wurtzite BAs (space group P63mc) by PBEsol → softest optical mode frequency at q = 0 (negative if unstable) 130.2 cm^-1, mean κ_lat (T = 300 K) 924.7 W/(m·K), basal-plane (⊥ c) lattice thermal conductivity at T = 300 K 988.1 W/(m·K), lattice contribution to the c-axis thermal conductivity at 300 K 798.0 W/(m·K), average κ_L at 300 K (isotopically pure) 1049 W/(m·K); vs lab value: BAs (F-43m): thermal conductivity = 1320 W/(m K) (295 K); BAs (cubic, F-43m): thermal conductivity = 1300 W/(m K); BAs (zincblende, F-43m): thermal conductivity = 1300 W/(m K) (single crystal, 298 K)
rhombohedral CdRhF6 (space group R-3) by r2SCAN → net spin moment 0.12 μB/atom
W2SnS4Se2, two-dimensional crystal by HSEsol (remark: doubtful) → electron affinity χ 5.10 eV
marcasite-type RuN2, at a pressure of 3 GPa by PBEsol+DMFT → largest persistent d-electron local moment in the paramagnet 0.129 Bohr magnetons, largest instantaneous d-shell magnetic moment 1.463 Bohr magnetons, quasiparticle mass enhancement 1.175